Formula; Symmetry; Case; Method; Remark; Result; experiment
SrZnGe2; Cmcm; -; r²SCAN; metallic, and in good metals electrons carry most of the heat; "ratio of bulk to shear moduli (K/G) 1.86; longitudinal wave velocity 4.19 km s⁻¹; transverse sound velocity 2.35 km s⁻¹; mean sound velocity vm 2.61 km s⁻¹; Debye temperature 277 K; glass limit of κ_lat 0.63 W m⁻¹ K⁻¹"; -
Ge5SiN8; F-43m; -0.75% biaxial strain in the (111) plane; PBEsol; -; calculated smallest valence-to-conduction band gap at the same k-point 1.928 eV; -
Li8SnPbO8; Amm2; -; mBJ; -; electron effective mass m* 0.82 m₀; -
CaIn6; P4/nbm; -; r²SCAN; -; "mean Ca Bader volume 17.0 Å3; mean In Bader volume 29.1 Å3"; -
TiNiSi-type LaPtSn; Pnma; -; r²SCAN; -; "number of electrons in occupied 5d states per La atom 2.1; mean energy of the filled lanthanum 5d states measured from the Fermi level -2.49 eV; number of electrons in occupied 4f states per La atom 0.2; mean energy of the filled lanthanum 4f states measured from the Fermi level -1.84 eV; number of electrons in occupied 5d states per Pt atom 9.0; mean energy of the filled platinum 5d states measured from the Fermi level -3.28 eV"; -
KCoMn2O6; C2/m; -; r2SCAN+U; -; "G-modulus 61 GPa; Young's modulus E 156 GPa"; -
MoPd7; I4/mmm; (116) surface plane; r²SCAN; -; specific surface energy 1.75 J/m²; -
CCl3F; Pbca; -; r2SCAN+rVV10; -; "electron density-of-states effective mass 5.8 m₀; effective conduction band density of states (300 K) 3.5e+20 cm⁻³; energy offset of the second conduction band from the first 0.00 eV; effective mass (holes) 4.0 m₀; density of states effective mass of holes 8.8 m₀; VB effective density of states at 300 K 6.6e+20 cm⁻³"; -
Mn2Pt9In; P4/mmm; -; r²SCAN; -; "volume dependence of the magnetic moment, ∂ln m/∂ln V 0.51; modulus of hydrostatic compression 223 GPa"; -
BaIrPdGe2; I-4m2; -; r²SCAN; -; "number of electrons in occupied 5p states per Ba atom 6.0; mean energy of the filled barium 5p states measured from the Fermi level -14.18 eV; number of electrons in occupied 5d states per Ir atom 8.1; mean energy of the filled iridium 5d states measured from the Fermi level -3.22 eV; number of electrons in occupied 4d states per Pd atom 9.2; mean energy of the filled palladium 4d states measured from the Fermi level -4.10 eV"; -
TiSi2O6; C2; -; r²SCAN; -; magnetic moment per atom 0.00 μB per atom; -
RbBe2BO3F2; R32; -; PBEsol; -; volume per atom 12.6 Å³ per atom; volume 12.53 Å³/atom (293 K, diffraction)
Sb2AsSe2; C2/m; at 300 K; r2SCAN+rVV10; -; "upper cut-off frequency enclosing 50% of the integrated spectral thermal conductivity κ(ω) for 100 nm grains 40 cm^-1; upper cut-off frequency enclosing 90% of the integrated spectral thermal conductivity κ(ω) for 100 nm grains 93 cm^-1"; -
ZrMnGe; Pnma; -; r²SCAN; -; volume per atom 17.1 Å³ per atom; -
CaFe3Al9; C2/m; -; r²SCAN; -; "11 component of the elastic stiffness tensor in Voigt notation 232 GPa; 12 component of the elastic stiffness tensor in Voigt notation 43.1 GPa; 13 component of the elastic stiffness tensor in Voigt notation 39.9 GPa; 22 component of the elastic stiffness tensor in Voigt notation 190 GPa; 23 component of the elastic stiffness tensor in Voigt notation 61.3 GPa; 33 component of the elastic stiffness tensor in Voigt notation 209 GPa"; -
La2AsTe; R-3m; -; r2SCAN+rVV10; -; K0 66 GPa; -
ordered Ge0.25Si0.75O2; P2/m; -; LDA; -; calculated smallest valence-to-conduction band gap at the same k-point 4.000 eV; -
CuCo2Al3; P4/mmm; same cell size and shape as AgCo2Al3; LDA; -; N(E) within ~0.2 eV of EF 0.449 states/eV per atom; -
HfTaS3Te; P3m1; -; MS-PBEl; doubtful; N(E) within ~0.2 eV of EF 0.488 states/eV per atom; -
Na2CdSiO4; I-4; -; r²SCAN; -; "mean Na Bader volume 9.0 Å3; mean Cd Bader volume 18.0 Å3; mean Si Bader volume 2.9 Å3; mean O Bader volume 17.6 Å3"; -
VPd3Cu2; P4/mmm; -; PBEsol; -; "N(E) within ~0.2 eV of EF 0.806 states/eV per atom; shear modulus (VRH average) 72.39 GPa; VRH Young's modulus 193.3 GPa; elastic stiffness coefficient c11 292.7 GPa; elastic stiffness coefficient c12 129.2 GPa; elastic stiffness coefficient c13 170.2 GPa"; -
TeSe2; C2; nanosheet, 3-layer stack; LDA; -; directionally averaged hole effective mass (harmonic mean) 0.462 m₀; -
67.5SiO2-15.1B2O3-12GeO2-5.4Li2O glass (mol%); -; -; r2SCAN+rVV10; a learned potential made the glass; "optical dielectric constant 2.24; static dielectric constant κ 4.19"; -
AgPdO2; I4122; -; r²SCAN; -; "mean Ag Bader volume 16.2 Å3; mean Pd Bader volume 16.2 Å3; mean O Bader volume 10.7 Å3"; -
61.6HfO2-24.9ZrO2-8.1Ta2O5-5.4SiO2 glass (mol%); -; -; r2SCAN+rVV10; a learned potential made the glass; "density (d) 8.097 g/cm^3; elastic modulus 135.911 GPa; average cation coordination number 6.286; mean bond length 2.084 Å; formation energy -3.559 eV/atom"; -
56.8HfO2-23.5Al2O3-19.8SiO2 glass (mol%); -; -; r2SCAN+rVV10; a learned potential made the glass; mass per unit volume 6.31 g/cm^3; -
Ba3InB9O18; P63/m; holes; HSE06 + SOC; -; "thermoelectric power at 300 K and a carrier density of 1e+18 cm⁻³ 701 uV/K; thermoelectric power at 300 K and a carrier density of 1e+19 cm⁻³ 502 uV/K; thermoelectric power at 300 K and a carrier density of 1e+20 cm⁻³ 304 uV/K; thermoelectric power at 300 K and a carrier density of 1e+21 cm⁻³ 109 uV/K"; -
YSc2N3; Immm; temp. 300 K; r²SCAN; -; "frequency ω at which the normalized cumulative κL reaches 50% 110 cm^-1; frequency ω at which the normalized cumulative κL reaches 90% 315 cm^-1"; -
LiCa3Mg5P5S; P3m1; -; HSEsol; -; "calculated direct gap Eg^dir 1.84 eV; theoretical density 2.33 g/cm^3; decomposition energy (negative if stable) 14 meV/atom"; -
TaAu; P4/nmm; +2.4% uniaxial strain parallel to [100]; PET-OMAD-S (machine-learned potential); without LO-TO splitting; maximum zone-center phonon frequency (no LO-TO splitting) 173 cm^-1; -
LaIn3S6; P21/m; -; r²SCAN; -; "Fröhlich coupling constant α for electrons 0.828; polaron binding energy for electrons 27 meV; polaron-renormalized electron effective mass 0.25 m₀; valence-band Fröhlich constant 2.12; hole polaron binding energy 71 meV; h⁺ polaron eff. mass 2.1 m₀"; -
Ti3NbC2P2; P3m1; -; r²SCAN; -; K0 206 GPa; -